Calculated properties

Formula, Space group, Case, Method, Calculated band gap [eV], expt.
KCu3O2, P-3m1, -, HSE06 hybrid DFT, 2.73, -
RbPbF3, "Pnma, #62", -, r2SCAN meta-GGA, 4.86, -
In2GaSb3, "I-4m2, #119", -, GGA-PBEsol, 0.00, -
cubic AlAs, -, uniaxial strain ε = -2.4% along [110], HSE06 hybrid DFT, 1.91, "unstrained AlAs (cubic, F-43m): band gap = 2.16 eV (indirect)"
ScRhSe, "F-43m, #216", -, HSE06 hybrid DFT, 0.00, -
RbBiTi2O6, Amm2, -, HSE06 hybrid DFT, 4.37, -
CaB6, Pm-3m, on the lattice of YB6, DFT-LDA, 0.00, "unstrained CaB6 (cubic hexaboride, Pm-3m): band gap = 1.15 eV (single crystal, ARPES combined with RIXS and x-ray absorption)"
RbNa5B6O12, "C2, #5", -, r2SCAN meta-GGA, 4.71, -